Calculated properties

We ran DFT (r2SCAN) on TiNbP (space group Pnma) and found that its L* value is 78, its CIELAB a* (+ red, − green) is 0.00, its CIELAB b* is 2 and its colour coordinate C* (CIELAB) is 2. We ran r2SCAN+U on CuCo5O8 (space group R-3m) and found that its Cu-site V_zz is -1.19 ×10²¹ V/m², its Cu-site field-gradient asymmetry parameter is 0.00, its abs(C_Q) for Cu is 6.31 MHz and its highest Cu NQR frequency is 3.16 MHz. When GaGeAt (space group No. 63) is calculated with r2SCAN+rVV10, the Ga-site V_zz is -15.3 ×10²¹ V/m², the Ga-site field-gradient asymmetry parameter is 0.43, the abs(C_Q) for Ga is 63.2 MHz, the highest Ga NQR frequency is 32.6 MHz, the Ge-site V_zz is -3.30 ×10²¹ V/m² and the Ge-site field-gradient asymmetry parameter is 0.46. When the (001) neodymium sesquitelluride surface (space group No. 62) (half a layer of Nd termination above Te, from the bulk band edges) is calculated with hybrid DFT (HSE06) (remark: 4f levels left out), the E_vac − E_CBM is 4.1 eV. When Fr2NaTlF6 (space group Fm-3m) is calculated with DFT (r2SCAN), the E_form is -2.7 eV per atom. We ran PET-OMAD-S (machine-learned potential) on Ba2N2Cl (space group C2/c) and found that its lowest q = 0 optical phonon frequency ν_opt (minus sign if imaginary) is 57.40 cm^-1. We ran HSE06 + SOC on electrons as charge carriers in BaCaSiS₄ (space group No. 11) and found that its thermoelectric power (TEP) at 300 K with doping of 1e+18 per cubic centimetre is -466 μV/K, its thermoelectric power (TEP) at 300 K with doping of 1e+19 per cubic centimetre is -271 μV/K, its thermoelectric power (TEP) at 300 K with doping of 1e+20 per cubic centimetre is -103 μV/K and its thermoelectric power (TEP) at 300 K with doping of 1e+21 per cubic centimetre is -27 μV/K. When GaSBr₇ (space group No. 7) is calculated with r2SCAN+rVV10, the abs(C_Q) for S is 22.8 MHz and the highest S NQR frequency is 11.5 MHz. We ran HSE12s on Nd₂ScNO₃ (space group No. 107) and found that its maximum site-projected spin moment is 2.862 μB. When BaBe(PO₄)F (space group No. 9) (at 300 kelvin) is calculated with DFT (r2SCAN), the third-order force as a percentage of the second-order force for classical thermal displacements is 14, the four-phonon share of heat-carrying phonon scattering in per cent is 9 and the percentage contribution of tunneling to thermal conductivity is 12. When the (110) ZnAl₃ surface (space group No. 123) (t_film = 4.0 Å) is calculated with DFT (r2SCAN), the average distance from each atom to its closest neighbor is 2.738 Å, the film thickness measured between the outermost atomic centers is 2.102 Å and the shortest interatomic contact is 2.690 Å. When RbLiS (space group No. 129) is calculated with GLLB-SC, the m_h* (harmonic average over directions) is 1.289 m₀. We ran DFT (r2SCAN) on PdAg₄Sn (space group No. 12) and found that its E_form is -0.1 eV per atom. We ran DFT (r2SCAN) on ordered CaMg₀.₅Zn₀.₅ (space group No. 63) and found that its ε_2^inter(0.5 eV) is 77, its ε_2^inter(0.75 eV) is 37, its ε_2^inter(1 eV) is 29, its ε_2^inter(1.25 eV) is 20, its ε_2^inter(1.5 eV) is 11 and its ε_2^inter(2 eV) is 6.8. When HfPt₉In₂ (space group No. 123) is calculated with DFT (r2SCAN), the real part of the dielectric function at 633 nm is 9.7 and the ε_2 at 633 nm is 42. When hole transport in K₂Cu₂GeS₄ (space group No. 13) is calculated with r2SCAN + SOC, the thermoelectric power (TEP) at 300 K with doping of 1e+18 per cubic centimetre is 737 μV/K, the thermoelectric power (TEP) at 300 K with doping of 1e+19 per cubic centimetre is 539 μV/K, the thermoelectric power (TEP) at 300 K with doping of 1e+20 per cubic centimetre is 342 μV/K and the thermoelectric power (TEP) at 300 K with doping of 1e+21 per cubic centimetre is 153 μV/K. We ran DFT (r2SCAN) on YZr₃N₄ (space group No. 221) and found that its shear modulus G is 161 GPa and its modulus of elasticity in tension is 395 GPa. We ran DFT (r2SCAN) on Ta₂Co₂Rh (space group No. 127) and found that its largest sphere-integrated spin magnetic moment is 0.56 μB, its mean spin-splitting energy over the uppermost 1 eV of the occupied bands is 0.047 eV, its average spin splitting in the lowest 1 eV of unoccupied states is 0.068 eV and its largest transport spin polarization is 26 %. When tin(II) selenide (space group No. 11) is calculated with r2SCAN and r2SCAN+rVV10, the optical dielectric constant is 17.4, the ε_ion is 35.1, the n is 4.17, the Δn is 0.580, the R (below E_g) is 0.376 and the electronic part of the polarisability (α_el) is 10.8 Å³ per formula unit. In the lab, SnSe (Pnma) shows an electronic permittivity of 16 (single crystal, along c, 295 K, far-infrared reflectance) and a refractive index of 3.595 (extrapolated to infinite wavelength). When Sc₂TeSe₂ (space group No. 71) is calculated with HSE06+D3, the E_form is -1.8 eV per atom. We ran DFT (PBEsol) on Sc4AuHgC2 (space group P-6m2) and found that its computed electronic band gap is 0.0 eV. When MgLa₂Ag (space group No. 225) is calculated with DFT (PBEsol), the lowest q = 0 optical phonon frequency ν_opt (minus sign if imaginary) is 62.23 cm^-1. We ran DFT (r2SCAN) on LaMgNiGe₂ (space group No. 129) and found that its N(E_F) is 0.34 per eV per atom. We ran r2SCAN+rVV10 on C₂₀H₂₈N₂O₄ (space group No. 2) and found that its energy offset between the first and second valence bands is 0.30 eV. We ran r2SCAN with HSE06 band edges on N on O's site in Pb4O(BO3)(PO4) (space group P21/c) (site 4e at 0.21 0.72 0.16, in the growth that favours it most) (remark: further charges may be stable) and found that its defect formation energy at the valence band maximum (q = +3) is 0.38 eV, its defect formation energy at the valence band maximum (q = +2) is 1.69 eV, its defect formation energy at the valence band maximum (q = +1) is 2.10 eV, its defect formation energy at the valence band maximum (q = 0) is 3.13 eV and its defect formation energy at the valence band maximum (q = -1) is 4.37 eV. We ran DFT (r2SCAN) on CoPd₂Pt (space group No. 123) and found that its L* value is 87, its CIELAB a* (+ red, − green) is 1, its CIELAB b* is 4 and its colour coordinate C* (CIELAB) is 4. We ran hybrid DFT (HSE06) on MoGeSi (space group C2/c) (remark: doubtful: it includes the strain energy of another functional's geometry) and found that its E_form is -0.2 eV per atom. We ran r2SCAN+rVV10 on the (101̄1) CsK₂P surface (space group No. 164) and found that its E_surf is 0.3 J/m^2. When CdMg₂SO₂ (space group No. 8) is calculated with DFT (r2SCAN), the electron band mass is 0.25 m₀. When C16H20CoN14S2 (space group P-1) is calculated with r2SCAN+rVV10, the single-crystal elastic constant C24 is 0.6 GPa, the single-crystal elastic constant C25 is -0.9 GPa, the single-crystal elastic constant C26 is 1.9 GPa, the single-crystal elastic constant C34 is -8.5 GPa, the single-crystal elastic constant C35 is -4.6 GPa and the single-crystal elastic constant C36 is 3.6 GPa. When ordered CdSbAs₀.₂₅P₀.₇₅ (space group No. 5) is calculated with DFT (r2SCAN), the bulk modulus B is 45 GPa. When electrons as charge carriers in AgBiCr₂O₈ (space group No. 82) is calculated with HSE06 + SOC, the thermoelectric power (TEP) at 900 K with doping of 1e+18 per cubic centimetre is -776 μV/K, the thermoelectric power (TEP) at 900 K with doping of 1e+19 per cubic centimetre is -578 μV/K, the thermoelectric power (TEP) at 900 K with doping of 1e+20 per cubic centimetre is -380 μV/K and the thermoelectric power (TEP) at 900 K with doping of 1e+21 per cubic centimetre is -183 μV/K.